{"formula": "Bi4(BO3)4(O2)", "sg": "P-1", "xc": "HSE", "calculated bandgap [eV]": 2.86}
{"formula": "interface between Co(0001) and SrHfO3(001)", "xc": "r²SCAN+rVV10 with HSE06 band edges", "Schottky barrier height for electrons [eV]": 2.12}
{"formula": "Li6Nb4Mn5H30", "sg": "C2/m, #12", "xc": "r²SCAN", "remark": "the magnetic order is undecided", "largest local moment [μB]": 0.18, "J_s [T]": 0.04, "absolute spin polarisation at the Fermi level [%]": 99, "energy change from FM to the most stable non-FM ordering [meV per magnetic atom]": 0.0}
{"formula": "corundum (alumina)", "case": "Zn_Al–Zr_Al complex", "xc": "PBE0", "remark": "Zn_Al–Zr_Al(-3) has rearranged away from the named sites; some electrons of Zn_Al–Zr_Al(-3) may be the host's own", "(-3/-1) transition level above the valence band [eV]": 8.28}
{"formula": "CsDyS4", "sg": "P4/nbm", "case": "N on S's site", "xc": "r²SCAN+rVV10 with HSE06 band edges", "remark": "further charges may be stable", "emission bandwidth at 300 K for electron capture by a center of charge 0 [eV]": 0.40}
{"formula": "ZnHfRuO6", "sg": "P212121", "xc": "r²SCAN+rVV10", "D_calc [g/cm3]": 7.33, "E_compound − E_competing phases [meV atom⁻¹]": 97, "E_coh per atom [eV per atom]": 5.57, "density of states at the Fermi level [per eV per atom]": 0.31}
{"formula": "hafnon (hafnium silicate)", "case": "Vac_Hf", "xc": "PBE0", "remark": "the host may rearrange around v_Hf(+2); the host may rearrange around v_Hf(+1)", "(+1/+2) double donor level above the valence band [eV]": 1.10}
{"formula": "SrNi2(PO4)2", "sg": "P-1, #2", "xc": "r²SCAN+U", "enthalpy of formation [eV per atom]": -2.42}
{"formula": "Ba3YMnS6", "sg": "R-3c, #167", "xc": "r²SCAN+rVV10", "magnetic moment per atom [μ_B/atom]": 0.36}
{"formula": "CeCd(AsO4)2", "sg": "I-4m2, #119", "xc": "HSE", "calculated min. direct gap [eV]": 3.36, "bandgap calculated with spin–orbit coupling (SOC) [eV]": 3.22, "calculated spin-orbit-corrected direct band-gap energy [eV]": 3.23}
{"formula": "EuZn2GaSi", "sg": "I4mm", "xc": "HSE", "magnetic moment per atom [μ_B/atom]": 1.41}
{"formula": "Ba3PaTi2O9", "sg": "P-3m1, #164", "xc": "r²SCAN", "average volume per atom [A^3/atom]": 14.2}
{"formula": "NiSnTe(010) surface", "sg": "Pmn21, #31", "case": "terminated by Te over Ni", "xc": "r²SCAN", "outward shift δz of outer Te atoms with respect to mid-slab [Å]": 0.07}
{"formula": "Li2CdCl4", "sg": "Imma, #74", "xc": "r²SCAN shifted to the HSE06 gap", "refractive index at 589 nm for light polarized along a": 1.75, "refractive index n_b at 589 nm": 1.76, "refractive index for 589 nm light polarised parallel to the c-axis": 1.76}
{"formula": "YZrAg", "sg": "Cmcm, #63", "xc": "r²SCAN", "Y 4d contribution to N(E_F) in states per eV per Y atom": 0.88, "Zr 4d contribution to N(E_F) in states per eV per Zr atom": 0.92, "Ag 4d contribution to N(E_F) in states per eV per Ag atom": 0.067}
{"formula": "Y5Ti3N8", "sg": "R-3m, #166", "xc": "r²SCAN", "D_calc [g/cm3]": 5.84, "E_compound − E_competing phases [meV atom⁻¹]": 144, "E_coh per atom [eV per atom]": 6.37, "density of states at the Fermi level [per eV per atom]": 0.29}
{"formula": "Rh2Ga3", "sg": "I4/mmm, #139", "xc": "r²SCAN", "minimum rhodium–gallium bond distance d_min [Å]": 2.58}
{"formula": "I4/mcm Mo5Si3(110) on Pm-3m SrMg(110)", "xc": "r²SCAN+rVV10", "ideal work of separation [J/m^2]": 2.28, "minimum distance across the interface d_min [Å]": 2.82, "contact potential V_c [eV]": 1.64}
{"formula": "CuRhIrS4", "sg": "Imma, #74", "xc": "r²SCAN", "incompressibility [GPa]": 123}
{"formula": "ZnTa4In5", "sg": "P4/mmm, #123", "case": "in the ZnZr4In5 lattice", "xc": "r²SCAN", "average distance from each atom to its closest neighbor [Å]": 3.053, "⟨d⟩ from the Ta site to its 12 NNs [Å]": 3.114}
{"formula": "ordered Mg0.25Cd0.75Se", "sg": "P-43m, #215", "case": "H_i", "xc": "r²SCAN+rVV10, against HSE06's band edges", "energy separation between the deepest defect level and the nearest band edge [eV]": 0.39, "donor CTL below the CB minimum [eV]": 0.39, "acceptor transition level relative to the valence band maximum [eV]": 1.65, "defect formation energy of interstitial hydrogen in the +1 charge state for E_F at the top of the valence band [eV]": 0.56}
{"formula": "Li6PS5I", "sg": "Cc, #9", "xc": "r²SCAN", "minimum phosphorus–sulfur bond distance d_min [Å]": 2.05, "minimum lithium–sulfur bond distance d_min [Å]": 2.34, "minimum lithium–iodine bond distance d_min [Å]": 2.94}
{"formula": "Cu3Pt3S8", "sg": "R-3m", "xc": "r²SCAN", "incompressibility [GPa]": 59}
{"formula": "perovskite terbium scandate", "xc": "HSE", "remark": "4f levels left out", "calculated bandgap [eV]": 6.34, "measured": "TbScO3 (Pnma): band gap = 5.61 eV (film, ellipsometry)"}
{"formula": "CsPd2Te3", "sg": "P-3m1", "xc": "r²SCAN+rVV10 shifted to the HSE06 gap", "refractive index in the long-wavelength limit": 3.65, "ε_∞": 13.3, "refractive index at 589 nm": 4.03, "Δn(λ → ∞)": 1.199, "birefringence at 589 nm": 1.092, "direct absorption onset at α = 1 μm⁻¹ [eV]": 1.01}
{"formula": "Sc2Pd4GaSi", "sg": "Amm2, #38", "xc": "r²SCAN", "Sc 3d contribution to N(E_F) in states per eV per Sc atom": 0.50, "Pd 4d contribution to N(E_F) in states per eV per Pd atom": 0.11, "Ga 4s contribution to N(E_F) in states per eV per Ga atom": 0.028, "Ga 4p contribution to N(E_F) in states per eV per Ga atom": 0.35, "Si 3p contribution to N(E_F) in states per eV per Si atom": 0.30}
{"formula": "CaN", "sg": "C2/m", "case": "at 600 K", "xc": "r²SCAN", "lattice thermal conductivity along the a axis [W/m·K]": 2.1, "lattice thermal conductivity along the b axis [W/m·K]": 4.4, "c-axis lattice thermal conductivity [W/m·K]": 3.3}
{"formula": "HfO2 (hafnium oxide)", "sg": "Pca21, #29", "case": "F_O–Sc_Hf complex", "xc": "HSE", "E_bind (positive = bound) for Fermi level in the middle of the gap [eV]": 0.50, "E_bind (positive = bound) for neutral defects [eV]": 5.44}
{"formula": "BaAuIn2Sn", "sg": "I4mm", "xc": "r²SCAN", "elastic constant C11 [GPa]": 71.8, "elastic constant C12 [GPa]": 36.3, "elastic constant C13 [GPa]": 43.8, "elastic constant C33 [GPa]": 74.9, "elastic constant C44 [GPa]": 26.7, "elastic constant C66 [GPa]": 26.1}
{"formula": "hexagonal zirconium monoxide", "case": "electron carriers", "xc": "HSE06 + spin-orbit coupling", "thermoelectric power at 600 K and a carrier density of 1e+18 cm⁻³ [μV K⁻¹]": -23, "thermoelectric power at 600 K and a carrier density of 1e+19 cm⁻³ [μV K⁻¹]": -33, "thermoelectric power at 600 K and a carrier density of 1e+20 cm⁻³ [μV K⁻¹]": -49}
{"formula": "Mn3Pd12Te", "sg": "P4/mmm, #123", "xc": "r²SCAN", "Mn 3d electron count per atom (filled states)": 5.4, "band center ε_3d − E_F of occupied Mn states [eV]": -2.92, "Pd 4d electron count per atom (filled states)": 9.4, "band center ε_4d − E_F of occupied Pd states [eV]": -2.70, "Te 5s electron count per atom (filled states)": 1.8, "band center ε_5s − E_F of occupied Te states [eV]": -12.39}
{"formula": "CsLuP2O7", "sg": "P21/c, #14", "xc": "HSE", "calculated bandgap [eV]": 6.97}